- Sr2HoCu2GaO7 (Ima2): r2SCAN volume 12.8 Å³ per atom
- C$_{16}$H$_{22}$Fe$_3$N$_2$O$_{20}$P$_4$ (P$\bar{1}$, triclinic): r²SCAN+rVV10 volume 9.7 Å³ per atom [measured: volume = 10.16 Å³/atom (295 K, diffraction)]
- HfSnSe4 (P2/m): r²SCAN+D3(BJ) volume 26.0 Å³ per atom
- Ta6Mn4CoPd (I4/mmm): PET-OMat-S (machine-learned potential) volume 14.8 Å³ per atom
- ScZr$_6$N$_8$ (Fm$\bar{3}$m, cubic): r2SCAN volume 12.5 Å³ per atom
- MgZnO$_2$ (P$\bar{4}$m2, tetragonal), -1% uniaxial strain along [001]: PBEsol volume 11.8 Å³ per atom
- Ge$_5$S$_{18}$ (P2, monoclinic): optB86b-vdW volume 25.3 Å³ per atom
- Zn$_4$P$_6$N$_{12}$S (I$\bar{4}$3m, cubic), -3% uniaxial strain along [111]: PBEsol volume 11.7 Å³ per atom
- InSb2 (P6/mmm): r2SCAN volume 28.0 Å³ per atom
- FeIr$_3$ (I4/mmm, tetragonal): r²SCAN+rVV10 volume 13.7 Å³ per atom
- Hf6CuAuAl4 (I4/mmm): HSE06 volume 18.5 Å³ per atom
- Bi3Se2S2 (C2/m): r²SCAN+rVV10 volume 29.4 Å³ per atom
- HgRh$_2$Se$_4$ (Fd$\bar{3}$m, cubic): r2SCAN volume 22.0 Å³ per atom
- NbReMo$_2$Se$_8$ (Pmm2, orthorhombic): rVV10 volume 21.4 Å³ per atom
- Mg$_2$SnPbS$_2$Se$_2$ (Cm, monoclinic): optB88-vdW volume 23.8 Å³ per atom
- Al$_3$B$_4$N$_7$ (R3m, rhombohedral), at 5 GPa: PBEsol volume 7.7 Å³ per atom
- Cs$_2$SiCl$_6$ (Fm$\bar{3}$m, cubic): r²SCAN+rVV10 volume 28.5 Å³ per atom
- TaV2C2 (R-3m): optB88-vdW volume 11.2 Å³ per atom
- Ge$_3$W$_2$O$_{12}$ (R$\bar{3}$c, rhombohedral): r2SCAN volume 15.7 Å³ per atom
- Ba$_{11}$(CN$_2$)$_2$N$_6$ (P4$_2$/mnm, tetragonal): r2SCAN volume 23.6 Å³ per atom
- LaLuNb$_2$O$_8$ (Cm, monoclinic): rMS-RPBEl volume 13.8 Å³ per atom
- In$_4$P$_3$Sb (P$\bar{4}$3m, cubic): GFN1-xTB (tight binding) volume 28.2 Å³ per atom
- WCrRhIr (Pmmm, orthorhombic): r2SCAN volume 14.0 Å³ per atom
- Ag$_2$HgGeSeS$_3$ (Cm, monoclinic): r²SCAN+rVV10 volume 23.4 Å³ per atom
- Ba2CoSn (R3m): PET-OMat-S (machine-learned potential) volume 40.1 Å³ per atom
- Y8SeS3 (R-3m): r²SCAN+rVV10 volume 26.3 Å³ per atom
- V2Al3 (C2/m), -2% uniaxial strain along [001]: PBEsol volume 14.1 Å³ per atom
- WAlGe (Fdd2, orthorhombic): r2SCAN volume 14.9 Å³ per atom
- ZrSe$_5$ (Cmcm, orthorhombic), -0.8% uniaxial strain along [001]: r²SCAN+D3(BJ)-ATM volume 26.3 Å³ per atom
- 3R-NbSe$_2$ (R3m, rhombohedral): optB88-vdW volume 22.8 Å³ per atom [measured: volume = 21.62 Å³/atom (diffraction)]
- W$_3$Pb (Pm$\bar{3}$n, cubic), +1% biaxial strain in the (111) plane: LDA volume 16.8 Å³ per atom
- GaO (P4$_2$/m, tetragonal): r2SCAN volume 16.6 Å³ per atom